r²SCAN gives Ca2Sn3O8 [C2/m] a formation energy relative to the convex hull of 17 meV/atom, a cohesive energy (E_coh) of 5.16 eV per atom, a crystallographic density Dx of 5.20 g/cm3 and a ΔHf (incl. SOC) of -2.332 eV per atom. HSE gives V_S in BiIn3S4 [Cc, no. 9] (site 4a at 0.37 0.22 0.07) (remark: further charges may be stable) a (2+/0) CTL above the VBM of 0.97 eV and a (2+/0) CTL below the CBM of 0.23 eV. r²SCAN+rVV10 predicts that C10H16O5 [P21, no. 4] has a ΔE(VB1–VB2) of 0.00 eV. PET-OMat-S (machine-learned potential) gives MgIr3 [Imm2] (at 12 GPa) a cell volume per atom of 14.1 Å³ per atom. HSE06+SOC gives holes in Al4B6O15 [R3] a S (600 K, doping 1e+18 cm⁻³) of 774 uV/K, a S (600 K, doping 1e+19 cm⁻³) of 576 uV/K, a S (600 K, doping 1e+20 cm⁻³) of 377 uV/K and a S (600 K, doping 1e+21 cm⁻³) of 175 uV/K. HSE predicts that Rh3Co [Pm-3m, no. 221] has a density of states within about 0.2 eV of the Fermi energy of 0.712 states/eV per atom, a spin polarization around the Fermi energy of -33.92 % and a highest spin magnetic moment among all atomic sites of 2.445 Bohr magnetons. HSE predicts that the (101) facet of Sr4As2O [I4/mmm, no. 139] (top layer SrO, then Sr, from the bulk band edges) has a surface ionization potential (IP) of 2.51 eV. r²SCAN predicts that MnIr2B [P-6m2, no. 187] has a shear modulus G of 139 GPa and a Young modulus of 350 GPa. r²SCAN gives SrMg5Ni2 [Immm] an elastic stiffness C11 of 63.9 GPa, an elastic stiffness C12 of 34.1 GPa, an elastic stiffness C13 of 32.1 GPa, an elastic stiffness C22 of 85.9 GPa, an elastic stiffness C23 of 29.1 GPa and an elastic stiffness C33 of 59.8 GPa. HSE predicts that NaSbF6 [Fm-3m, no. 225] has a bulk modulus K at the HSE06 level of 21.8 GPa, a modulus of rigidity from HSE06 of 9 GPa and a HSE06 Young's modulus of 25 GPa. r²SCAN+rVV10 gives (Al2O3)0.333(SiO2)0.507(ZrO2)0.16 glass (remark: a learned potential made the glass) a Cahill-Pohl lower limit to the thermal conductivity at 300 K of 1.2 W/m-K, a Cahill–Pohl κ_min in the high-temperature limit of 1.4 W/m-K, a vL of 6.58 km/s and a transverse elastic wave velocity of 3.73 km/s. r²SCAN+rVV10 gives CaYRh [I4mm, no. 107] a Fermi-level density of states of 0.46 per eV per atom. r²SCAN predicts that Ho3Ga5O12 [Ia-3d] (at 600 K) has a lattice thermal conductivity without isotope scattering of 3.6 W/m-K, an isochoric heat capacity per unit volume of 3.35 MJ/(m³ K), a heat-capacity-weighted anharmonic linewidth-to-frequency ratio in percent of 4.2 and a cubic force at classical thermal amplitudes (% of harmonic) of 21. r²SCAN+rVV10 predicts that RaSbO2Br [Cmcm, no. 63] has an enthalpy of formation of -2.19 eV per atom. r²SCAN with HSE06's shift predicts that (SnO2)0.62(ZnO)0.24(HfO2)0.14 glass (remark: a learned potential made the glass) has a n at 633 nm of 2.064. HSE gives SrCeO3 [Pnma] a computed energy gap of 4.25 eV. r²SCAN predicts that Y3PtZn3 [Imm2, no. 44] has an unscreened plasma frequency of 3.22 eV, an rms electron group velocity at EF of 3.39 ×10⁵ m/s, a resistivity–mean free path product (ρλ) of 17.3 ×10⁻¹⁶ Ω m², a ħω_p,min of 2.00 eV, a Drude plasma energy (maximum over directions) of 3.94 eV and a best-axis ρλ of 12.1 ×10⁻¹⁶ Ω m². r²SCAN predicts that Ba5In2Bi [I4/mcm] has an avg. Bader charge (Ba) of 1.05 e, an avg. Bader charge (In) of -1.60 e and an avg. Bader charge (Bi) of -1.99 e. r²SCAN with HSE06 band edges predicts that Cl on O's site in SrCrO4 [I41/a] (in the growth that favours it most) (remark: further charges may be stable) has a ΔHf (EF = E_VBM + Eg/2) of 1.63 eV. r²SCAN predicts that Sr2GeS8O28 [P21/c] has a bulk-to-shear modulus ratio of 1.55, a longitudinal sound velocity of 3.98 km/s, a transverse acoustic velocity of 2.34 km/s, a mean sound velocity vm of 2.59 km/s, a TD of 318 K and a minimal lattice thermal conductivity (k_min) of 0.81 W/m-K. r²SCAN predicts that Ce2InGe2 [P4/mbm, no. 127] has an interband contribution to ε2 at 3 eV of 17 and an interband contribution to ε2 at 5 eV of 7.9. r²SCAN gives the (131) facet of LiMg3Zn [Cmcm, no. 63] an E_vac − EF of 3.66 eV. r²SCAN+rVV10 predicts that Y4AsTeSe2 [P2/m, no. 10] has a n(Y 4d) per atom summed over filled states of 2.2, a n(As 4s) per atom summed over filled states of 1.5, an EF-referenced center of mass of the occupied As 4s partial DOS of -11.58 eV, a n(As 4p) per atom summed over filled states of 3.9, an EF-referenced center of mass of the occupied As 4p partial DOS of -3.45 eV and a n(Te 5s) per atom summed over filled states of 1.6. When MnV2O4 (Fd-3m) is measured, the ordered moment is 4.2 μB (for Mn, roughly, at 5 K, by neutron diffraction, on a powder). When MnV2O4 (tetragonal distorted spinel, I41/a) is measured, the ordered moment is 0.95 μB (single crystal, for V, single-crystal neutron diffraction). HSE gives MnV2O4 [P21/c, no. 14] a largest unsigned sphere-projected magnetic moment among manganese sites of 4.29 Bohr magnetons and a largest unsigned sphere-projected magnetic moment among vanadium sites of 1.49 Bohr magnetons.